Calculated properties

As2Se3 (P-31c) by r2SCAN+rVV10 => bulk resistivity times mean free path along the axis where the product is largest 421 ×10⁻¹⁶ Ω m²
Bi4Co6O19 (#146) by r2SCAN+U => logarithmic volume derivative of the magnetic moment 0.21, bulk modulus of elasticity 141 GPa
C7H9ClN4O2 (#2) by r2SCAN+rVV10 => C44 4.3 GPa, C55 9.8 GPa, C66 7.2 GPa, C14 1.3 GPa, C15 1.9 GPa, C16 3.5 GPa
O8Rb3Ta (#121), temperature: 300 K by r2SCAN meta-GGA => lattice contribution to the thermal conductivity along a within one grain of size 100 nm 0.73 W/m-K, κ_L ∥ b (within one 100 nm grain) 0.73 W/m-K, phonon thermal conductivity in the c direction inside one 100 nm grain 0.66 W/m-K
NH4FePO4·H2O (#7) by r2SCAN+U+rVV10 and HSE06 => total (electronic + ionic) dielectric constant 7.3
O15Sr5Ta4 (#164) by r2SCAN meta-GGA => volume per atom 13.3 Å3/atom
AuNb5Rh4 (#123) by r2SCAN meta-GGA => Nb 4d partial density of states at the Fermi level per eV per Nb atom 1.06, Rh 4d partial density of states at the Fermi level per eV per Rh atom 0.42, Au 5d partial density of states at the Fermi level per eV per Au atom 0.14
MgSSeZn (#10), at 3 gigapascals by PET-OMat-S (machine-learned potential) => volume per atom 18.0 Å3/atom
Ag8Au2InSb (#12), at 2.5 gigapascals by PET-MAD-S 1.6 (machine-learned potential) => lowest zone-centre optic mode frequency (negative when imaginary) 54.64 cm-1
Hf8Zn2C3N3 (P-3m1) by r2SCAN meta-GGA => Im ε_inter at ħω = 0.5 eV 52, Im ε_inter at ħω = 0.75 eV 42, Im ε_inter at ħω = 1 eV 41, Im ε_inter at ħω = 1.25 eV 24, Im ε_inter at ħω = 1.5 eV 21, Im ε_inter at ħω = 2 eV 16
CuGe3P4 (#31) by r2SCAN meta-GGA => distance between the nearest copper and phosphorus atoms 2.25 Å, distance between the nearest germanium and phosphorus atoms 2.35 Å
Ba3InRh2 (#14) by r2SCAN meta-GGA => Ba 5d partial density of states at the Fermi level per eV per Ba atom 0.38, Rh 4d partial density of states at the Fermi level per eV per Rh atom 0.22, In 5s partial density of states at the Fermi level per eV per In atom 0.028, In 5p partial density of states at the Fermi level per eV per In atom 0.61
AgGaSeS (I212121) by r2SCAN meta-GGA => average QTAIM atomic volume of Ag 22.3 Å³, average QTAIM atomic volume of Ga 13.6 Å³, average QTAIM atomic volume of Se 30.2 Å³, average QTAIM atomic volume of S 26.2 Å³
N2NbO2Ta (#12) by r2SCAN meta-GGA => per-atom electron population of the occupied N(2p) states 4.1, centroid of the occupied N 2p PDOS (E_VBM = 0) -2.20 eV
Ba2Bi3O2Sr4 (#139) by MACE-MPA-0 (machine-learned potential) => shear modulus (VRH average) 19.63 GPa, polycrystalline Young's modulus (Hill) 48.03 GPa, stiffness matrix element C11 51.57 GPa, stiffness matrix element C12 22.44 GPa, stiffness matrix element C13 14.34 GPa, stiffness matrix element C33 54.91 GPa
Nb4O9Sr2Ta (#123) by r2SCAN meta-GGA => B_0 199 GPa
HfPRh (#62) by r2SCAN meta-GGA => Im ε_inter at ħω = 3 eV 17, Im ε_inter at ħω = 5 eV 9.6
AsSb (#166) by r2SCAN+rVV10 => N(E_F) 0.069 per eV per atom
gamma-eucryptite (AlLiO4Si) by r2SCAN meta-GGA => C44 44.2 GPa, C55 41.1 GPa, C66 39.2 GPa, C15 -5.5 GPa, C25 -9.2 GPa, C35 0.4 GPa
thiospinel CuS4Ti2 by r2SCAN+rVV10 => mass density 3.88 g cm⁻³, E_hull (compound itself excluded from the hull) -25 meV/atom, cohesive energy of the solid 5.13 eV atom⁻¹, density of states at the Fermi energy 0.46 per eV per atom
L10 CoPt (P4/mmm), spins 120° spiral by GGA-PBEsol => mean nearest-neighbour distance 2.622 Å
Cu2Ti (#63), neutral missing Cu atom, Cu-rich growth conditions by r2SCAN meta-GGA => ΔE_f 1.34 eV
IrLi2PdSc2Sn2 (#115) by r2SCAN meta-GGA => reflectivity for light of wavelength 450 nm 46 %, reflectivity for light of wavelength 550 nm 46 %, reflectivity for light of wavelength 633 nm 42 %, reflectivity for light of wavelength 650 nm 41 %
Al2Fe3Ge (#194) by PBEsol+DMFT at 600 K with a fixed double counting => magnetic-ion PDOS normalized to the total DOS at the poorer DMFT gap edge (0 when the gap is absent or determined by a wide band) 0.00 %, mean long-time local moment on iron in dynamical mean-field theory 1.22 μ_B
Ni5Si (P-62m) by r2SCAN meta-GGA => net spin moment 0.00 μB/atom
MnO8P2Yb (#2) by r2SCAN+U => E_f -2.71 eV atom⁻¹
Ca3Ga4Rh2 (#12) by r2SCAN meta-GGA => real part of the dielectric function at 633 nm -2.6, imaginary relative permittivity (2nk) at 633 nm 13
paralaurionite (ClHOPb), N-on-O substitution by HSE06 hybrid DFT => double donor level (+2/+1) above E_v 1.01 eV, double donor level (+2/+1) below E_c 2.78 eV, transition level (+1/-1) above E_v 1.30 eV, transition level (+1/-1) below E_c 2.48 eV
SeTeU (#62) by HSE06 hybrid DFT => calculated band gap 0.17 eV
O15P5V (#7) by r2SCAN+rVV10 => per-atom electron population of the occupied V(3d) states 2.9, centroid of the occupied V 3d PDOS (E_VBM = 0) -4.03 eV, per-atom electron population of the occupied P(3p) states 1.1, centroid of the occupied P 3p PDOS (E_VBM = 0) -6.47 eV, per-atom electron population of the occupied O(2p) states 4.8, centroid of the occupied O 2p PDOS (E_VBM = 0) -3.92 eV
tetragonal Al3Zr by vdW-DF2 => volume per atom 18.1 Å3/atom; vs measured: volume 17.28 Å³/atom (diffraction)
β-Si3N4 (P63/m), Si on N's site, site 2c at 1/3 2/3 0.25 by DD-RSH-CAM (remark: further charges may be stable) => acceptor level (0/-1) above E_v 4.92 eV, acceptor level (0/-1) below E_c 2.00 eV